Simulation summary

Hf3MgN(110) surface (#221)
functional: r²SCAN
surface energy: 2.05 J/m2

Ag2Pd5U (#139)
functional: r²SCAN
bulk modulus: 144 GPa

Mg4Se3S (#221), absolute temperature 300 K
functional: r²SCAN
κ_ph: 8.3 W/m·K
monoisotopic lattice thermal conductivity: 8.4 W/m·K
polycrystalline lattice thermal conductivity (100 nm grain size): 3.1 W/m·K
phonon thermal diffusivity: 4.2 mm²/s
volumetric heat capacity at constant volume: 1.96 MJ/(m³ K)
anharmonic linewidth/frequency (heat-capacity-weighted, %): 6.3

BiBaF7 (#14)
functional: r²SCAN
EFG tensor eigenvalue V_zz for Ba: 5.73 ×10²¹ V/m²
Ba-site field-gradient asymmetry parameter: 0.45
Ba quadrupolar coupling constant C_Q (absolute value): 32.7 MHz
highest-frequency Ba NQR line: 16.9 MHz
EFG tensor eigenvalue V_zz for Bi: 7.99 ×10²¹ V/m²
Bi-site field-gradient asymmetry parameter: 0.73

CuSO4 (#15)
functional: r2SCAN shifted to the HSE06 gap
index of refraction along b at a wavelength of 589 nm: 1.66
RI at 589 nm (vibration direction 43° from a): 1.71
refractive index at 36° from [001] at a wavelength of 589 nm: 1.77
experiment: CuSO4 (orthorhombic): refractive index = 1.739 (single value listed)

Al5InAs4Sb2 (#156)
functional: PBEsol
bulk modulus: 60 GPa

Zn2Y5 (#15)
functional: r²SCAN
remark: the magnetic order is undecided
largest local moment: 0.06 μ_B
magnetization: 0.03 T
absolute value of the spin polarization at E_F: 36 %
E(lowest non-FM order) − E(FM): 1 meV per magnetic atom

SrCCl (#12)
functional: r²SCAN
energy above the hull (EAH): 64 meV per atom
cohesion energy: 5.04 eV atom⁻¹
density ρ: 3.15 g/cm^3

Pu2HgO2 (#139)
functional: r²SCAN
net magnetization: 0.00 μ_B/atom

KClO3 phase II (R3m)
functional: r²SCAN
average net Bader charge per K atom: 0.90 e
average net Bader charge per Cl atom: 2.14 e
average net Bader charge per O atom: -1.01 e

Al3AuMg3Si2 (#189)
functional: PBEsol
formation energy: -0.26 eV atom⁻¹

AgBiCuF6 (C2/c)
functional: HSE06
electronic dielectric constant: 2.69
index of refraction: 1.64
birefringence: 0.124
normal-incidence reflectance below the band gap: 0.059
optical polarizability: 11.7 Å³ per formula unit

SrCo2F6 (P-31m)
functional: r2SCAN+U
3d-projected electron count per Co site in the occupied bands: 7.1
VBM-referenced center of mass of the occupied Co 3d partial DOS: -2.13 eV
2p-projected electron count per F site in the occupied bands: 5.8
VBM-referenced center of mass of the occupied F 2p partial DOS: -3.91 eV

EuCsAsS3 (#14), absolute temperature 300 K
functional: r2SCAN+rVV10
median phonon MFP for thermal transport: 7.7 nm
median group velocity of heat-carrying phonons: 1.5 km s⁻¹
median τ of heat-carrying phonons: 4.4 ps

Zn2SiSe4 (#227), in the Ni2SiSe4 lattice
functional: optPBE-vdW
VRH shear modulus G: 24.53 GPa
E_Hill: 68.21 GPa
elastic modulus C11: 118.8 GPa
elastic modulus C12: 96.49 GPa
elastic modulus C44: 41.26 GPa
ν_VRH: 0.391

ZnAg4Sr (#187), +3% isotropic strain within the (0001) plane
functional: HISS
DOS within ~0.2 eV of E_F: 0.368 states/eV per atom
total energy per atom referenced to zero strain: 9.019 meV per atom
mean in-plane stress (negative in compression): 1.978 GPa

Cs3W2Cl9 (P63/mmc)
functional: r2SCAN+U+rVV10
m_e*: 7.20 m_e

MgSHCl (#186)
functional: r2SCAN+rVV10
H–S nearest-neighbor distance: 1.34 angstrom
Mg–S nearest-neighbor distance: 2.49 angstrom
Mg–Cl nearest-neighbor distance: 2.63 angstrom

NaTa3O8 (Ibam), Ti on Ta's site, site 8j at 0.24 0.26 0
functional: r2SCAN with HSE06 band edges
(-/+) charge transition level above the VBM: 1.10 eV
(-/+) charge transition level below the CBM: 3.13 eV

Cu5Pd6Sc (#65)
functional: r²SCAN
formation energy: -0.35 eV atom⁻¹

VCu2KO4 (#121)
functional: SOGGA11
cell volume per atom: 13.8 Å^3/atom

AuBiO3 (#62), absolute temperature 300 K
functional: r2SCAN+rVV10
median heat-carrier speed in the most thermally conductive direction: 1.7 km s⁻¹
median lifetime of heat-carrying phonons along the direction of highest thermal conductivity: 14 ps

CaLa2MgRu (P4/mmm)
functional: r²SCAN
ε′(633 nm): -6.6
imaginary permittivity ε″ at 633 nm: 13

orthorhombic HfSrO3 (#62)
functional: HSE06
computed electronic band gap: 5.86 eV
experiment: HfSrO3 (Pnma): band gap = 6.1 eV (film, spectroscopic ellipsometry)

AlGa3N4 (#215), Mg at the Al position
functional: r2SCAN with HSE06 band edges
remark: further charges may be stable
(-/0) charge transition level above the VBM: 0.68 eV
(-/0) charge transition level below the CBM: 2.95 eV

In2CrSbO8 (#65), in the MoIn2SbO8 lattice
functional: SevenNet-0 (machine-learned potential)
lowest ω_opt(Γ) (< 0 if imaginary): 25.58 cm⁻¹

Sc2MnNa2S6 (#12)
functional: r²SCAN
density of states effective mass for electrons: 4.2 m_e
effective density of states at the conduction band edge at 300 K: 2.1e+20 per cm³
energy offset of the next same-spin conduction band: 0.10 eV
absolute energy difference between the majority- and minority-spin conduction band edges: 0.64 eV
effective mass of a hole (m*_h): 0.73 m_e
density-of-states mass m_d* for holes: 0.98 m_e

IrRu3V4 (#47)
functional: r²SCAN
unscreened Drude plasma energy: 5.60 eV
unscreened plasma energy (minimum over polarisation directions): 5.33 eV
lowest plasmon energy: 11.05 eV
fraction of incident sunlight absorbed by an opaque specimen: 37 %
daylight transmission at 10 nm thickness: 15 %
spectral extent of optical hyperbolicity: 0.00 eV

Ag2SrBS4 (#121)
functional: r²SCAN
Fermi-level density of states: 0.38 per eV per atom

SnSr2 (#62), Li at the Sr position, growth environment most conducive to this defect, lattice site 4c (0.15, 0.25, 0.57)
functional: r2SCAN with HSE06 band edges
formation energy E_f of the defect with charge 0 for a Fermi level at the top of the valence band: 0.67 eV
formation energy E_f of the defect with charge -1 for a Fermi level at the top of the valence band: 0.68 eV

Au4TaTi (#123)
functional: r²SCAN
site-projected magnetic moment of Ti: 0.78 μ_B

SrAl2O(BO3)2 (R-3c)
functional: r²SCAN
energy above the hull (EAH): 22 meV per atom
cohesion energy: 6.50 eV atom⁻¹
density ρ: 2.73 g/cm^3